Simulation summary

compound; space group; system; functional; result; experiment
LaTe2; Immm; -; r2SCAN+rVV10; "calculated smallest direct gap 0.46 eV; bandgap calculated with spin–orbit coupling (SOC) 0.08 eV"; -
Ba2CuAlF9; P21; -; HSE06; calculated smallest direct gap 4.38 eV; -
Sr2ZnSn2OS6; P-421m, #113; at the r2SCAN geometry; DD-RSH-CAM with spin-orbit coupling; calculated smallest direct gap 3.97 eV; band gap 3.52 eV
Li2SnF6; P-31m; -; r²SCAN; "calculated smallest direct gap 6.37 eV; bandgap calculated with spin–orbit coupling (SOC) 6.33 eV"; -
LaHIBr; R3m, #160; -; HSE06; "calculated smallest direct gap 4.40 eV; bandgap calculated with spin–orbit coupling (SOC) 4.08 eV; calculated min. direct gap (incl. SOC) 4.16 eV"; -
LiCd4Ge5O14(OH); P-1, #2; -; HSE06; "calculated smallest direct gap 3.73 eV; bandgap calculated with spin–orbit coupling (SOC) 3.67 eV"; -
AgCd2PaO6; C2/m, #12; -; HSE06; "calculated smallest direct gap 2.73 eV; bandgap calculated with spin–orbit coupling (SOC) 2.45 eV; calculated min. direct gap (incl. SOC) 2.54 eV"; -
Y3Ta3NiOsIr4Sb6; Pmm2, #25; -; r²SCAN; calculated smallest direct gap 1.08 eV; -
Sr2Ta2O7; Fd-3m; -; HSE06; "calculated smallest direct gap 3.08 eV; bandgap calculated with spin–orbit coupling (SOC) 3.02 eV; calculated min. direct gap (incl. SOC) 3.02 eV"; Sr2Ta2O7 (Cmcm): band gap 4.5 eV, band gap 4.6 eV
SrNiPdO4; Imma, #74; -; HSE06; calculated smallest direct gap 2.07 eV; -
RbSrYCl6; P-31c, #163; -; r2SCAN+rVV10; calculated smallest direct gap 5.93 eV; -
EuGa2Se4; Cccm, #66; -; HSE06; calculated smallest direct gap 1.89 eV; -
Li2NiCl4; Cmmm, #65; -; HSE06; calculated smallest direct gap 4.54 eV; -
C5H8N4O2; Pca21, #29; -; r2SCAN+rVV10; calculated smallest direct gap 5.21 eV; -
TaP2O7; Pa-3, #205; -; HSE06; calculated smallest direct gap 1.57 eV; -
tungsten pentachloride (WCl5); C2/m, #12; -; HSE06; calculated smallest direct gap 1.41 eV; -
AgCuTiTe3; C2/m; -; HSE06; "calculated smallest direct gap 0.71 eV; bandgap calculated with spin–orbit coupling (SOC) 0.45 eV; calculated min. direct gap (incl. SOC) 0.63 eV"; -
rock-salt silver chloride; Fm-3m, #225; -; r²SCAN; calculated smallest direct gap 3.56 eV; smallest direct gap 5.1 eV (roughly, at an unstated temperature, from the absorption edge)
Fr2MgSn; Cmcm, #63; -; r²SCAN; "calculated smallest direct gap 0.24 eV; bandgap calculated with spin–orbit coupling (SOC) 0.28 eV; calculated min. direct gap (incl. SOC) 0.28 eV"; -
pyrochlore Tl2Mn2O7; -; -; HSE06; "calculated smallest direct gap 1.89 eV; mass per unit volume 8.75 g/cm^3; decomposition energy (negative if stable) -8 meV/atom"; -
Bi2NiO6; P42/mnm, #136; -; r2SCANh; "calculated smallest direct gap 0.47 eV; mass per unit volume 8.53 g/cm^3"; -
Cd2Sn5O9Te2; P1; -; HSE06; calculated smallest direct gap 1.72 eV; -
NiHfF6; R-3, #148; -; HSE06; "calculated smallest direct gap 6.62 eV; bandgap calculated with spin–orbit coupling (SOC) 6.57 eV"; -
CaReN3; C2/c, #15; -; HSE06; "calculated smallest direct gap 3.03 eV; mass per unit volume 5.68 g/cm^3; decomposition energy (negative if stable) -18 meV/atom"; -